DFT results

SrCaAg₂Au₂Si₄ (space group C222); HSE06; lowest zone-centre optic mode frequency (negative when imaginary) 60.75 cm-1
amorphous Ga25Ge14Se61; r²SCAN+rVV10 (remark: a learned potential made the glass; its conductivities tend to be high); Cahill-Pohl minimum thermal conductivity at 300 K 0.37 W/m·K; Cahill–Pohl κ_min in the high-temperature limit 0.38 W/m·K; longitudinal sound speed cL 2.88 km/s; shear wave velocity 1.63 km/s
MgZn3Te4 (space group P-43m); WC; calculated direct gap Eg,dir 1.383 eV [lab value: MgZn3Te4 (alloy, F-43m): band gap 2.4 eV (UV-vis-NIR transmittance)]
Sr₃In₄Ga₂ (space group C2/m); r²SCAN; elastic shear modulus 26.5 GPa; elastic modulus (E) 64.8 GPa; Poisson's coefficient ν 0.22; volumetric mass density 5.53 g/cm³; bulk modulus 37.8 GPa; Ranganathan–Ostoja-Starzewski anisotropy index 0.53
La₃In₃Al₂ (space group Cmcm); r²SCAN; elastic shear modulus 36.2 GPa; elastic modulus (E) 90.1 GPa; Poisson's coefficient ν 0.25; volumetric mass density 6.09 g/cm³; bulk modulus 58.9 GPa; Ranganathan–Ostoja-Starzewski anisotropy index 0.48
ordered MgTe₀.₅Se₀.₅ (space group Cm), T/K = 300; r²SCAN+rVV10; frequency ω at which the normalized cumulative κL of 100 nm grains reaches 50% 54 cm-1; frequency ω at which the normalized cumulative κL of 100 nm grains reaches 90% 100 cm-1
TiTa₂Si₆ (space group C222); PBEsol+DMFT (remark: doubtful: differences from other cells or methods may come from unequal k-meshes, smearings or other settings); quasiparticle mass enhancement 1.035
Ni₇InSb₂ (space group I4/mmm); r²SCAN; reflectance at a wavelength of 450 nm 49 %; reflectance at a wavelength of 550 nm 61 %; reflectance at a wavelength of 633 nm 66 %; reflectance at a wavelength of 650 nm 67 %
Zr₃InC (space group Pm3̄m); HSE06; calculated band gap Eg 0.0 eV
ordered TeBrCl (space group P1); r²SCAN+rVV10; bulk modulus B 14 GPa
CsDy₂Ag₃Te₅ (space group Cmcm); r²SCAN+rVV10; mh* along a 0.18 mₑ; mh* (∥ c) 0.61 mₑ; hole eff. mass (b direction) 1.4 mₑ
W₂RhB₂ (space group P4/mbm); r²SCAN; atomic volume 11 A^3/atom
Ni₂₁Sn₂P₁.₃₃₃B₄.₆₆₇ (space group Fm3̄m), statistically disordered mixed crystal; r²SCAN; average magnitude of the local Ni spin moment (atomic spheres) 0.06 μB
MgIn2Te4 (space group R-3m); r²SCAN+rVV10; indium 5s occupation number per atom 1.1; occupied In 5s band centre relative to the VBM -6.20 eV; indium 5p occupation number per atom 1.7; tellurium 5s occupation number per atom 1.8; occupied Te 5s band centre relative to the VBM -10.86 eV; tellurium 5p occupation number per atom 4.6
DyCoC₂ (space group Amm2); r²SCAN; λe-ph 0.25; partial λ of the lowest three phonon branches relative to λ_tot 21 %; superconducting Tc without 4f moments 0.00 K; Tc (anisotropic gap, no 4f moments) 0.00 K; electronic specific heat coefficient γ including electron-phonon enhancement 3.7 mJ/(K² mol of formula units); total DOS at the Fermi level (both spins) 0.32 per eV per atom
Mg₃Pt₂AuGa₃ (space group P6̄2m); r²SCAN; ρλ along the worst axis 15.4 ×10⁻¹⁶ Ω m²
Pb₄ZrTi₃O₁₂ (space group I4mm), V_Ti center, lattice site 2a (0 0 0.77), growth environment most favourable for its incorporation; r²SCAN with HSE06 band edges; energy of defect formation with the Fermi level at the gap centre 0.43 eV
Fe₃Rh₄ (space group C2/m), (010) surface; r²SCAN; specific surface energy 2.1 J/m^2
ZrNbMn₂Ge₂ (space group P4mm); PBEsol; heat of formation -0.5 eV atom⁻¹
Cs2TlCoF6 (space group Immm); r²SCAN+U; maximum spin moment within an atomic sphere 3.13 μB
SnAs₂O₅ (space group P2/c); r²SCAN+rVV10; volumetric mass density 5.34 g/cm³; E_coh per atom 4.41 eV atom⁻¹
Dy₄GaSbS₉ (space group Aea2); HSEsol; unit-cell parameter a 13.340 Å; unit-cell edge length b 13.644 Å; unit-cell parameter c 13.919 Å [lab value: a = 13.476, b = 13.81, c = 14.011 Å (293 K, diffraction, on the paper's own axes)]
CoMnCr4S8 (space group F-43m); r²SCAN; elastic shear modulus 41.4 GPa; elastic modulus (E) 108 GPa; Poisson's coefficient ν 0.30; volumetric mass density 3.83 g/cm³; bulk modulus 90.6 GPa; Ranganathan–Ostoja-Starzewski anisotropy index 0.19
BaCa2V2O8 (space group R-3); r²SCAN shifted to the HSE06 gap; zero-frequency electronic refractive index 1.98; electronic contribution to the dielectric constant 3.92; index of refraction at 589 nm 2.02; birefringence Δn at long wavelengths 0.027; birefringence (λ = 589 nm) 0.030; Abbe coefficient 31
Si₃N₄ glass, Ptᵢ center, averaged over sites, Fermi level at the valence band maximum, referenced to fcc Pt; r²SCAN (remark: the same calculation in HSE06 failed its lab check in oxides; a learned potential made the glass); formation energy of the +2 charge state 1.84 eV; formation energy of the +1 charge state 2.00 eV; formation energy of the 0 charge state 2.28 eV; formation energy of the -1 charge state 5.00 eV
SnPN₃ (space group P2₁); r²SCAN; elastic shear modulus 63 GPa; elastic modulus (E) 150 GPa
Hf₃ZrN₂ (space group C2/m); r²SCAN with the coupling to phonons; linear specific heat coefficient at the r2SCAN level 16.08 mJ/(mol K²)
Ba2Pt4AgBi3 (space group P-4m2); r²SCAN+rVV10; atomic volume 25 A^3/atom
UNp₄S₁₀ (space group I4/m); r²SCAN; conduction-band effective mass 7.60 mₑ
BaZr(BO₃)₂ (space group R3̄c); r²SCAN; magnetic moment 0.0 μB/atom
BaSnS₂ (space group Pm); r²SCAN+rVV10; barium phonon band centre 92 cm-1; tin phonon band centre 103 cm-1; sulfur phonon band centre 197 cm-1
LaAsTe (space group Pnma), (102) surface, terminated by a half layer of As, with Te beneath, from the bulk band edges; r²SCAN+rVV10; surface ionization potential (IP) 4.7 eV